{"compound": "Sr2Pd2Al", "space_group": "C2/c, #15", "method": "r²SCAN", "volume per atom [Å³/atom]": 24.4, "measured": "Sr2Pd2Al (Fdd2): volume 24.52 Å³/atom (293 K, diffraction)"}
{"compound": "Co3Al2Si3O12", "space_group": "Ia-3d, #230", "method": "derived from the RPA on the spins' coupling (on r2SCAN+U's orbitals)", "remark": "too small to rank the orders", "RPA stabilisation of the most favourable antiparallel state with respect to the ferromagnet [meV per magnetic atom]": 1}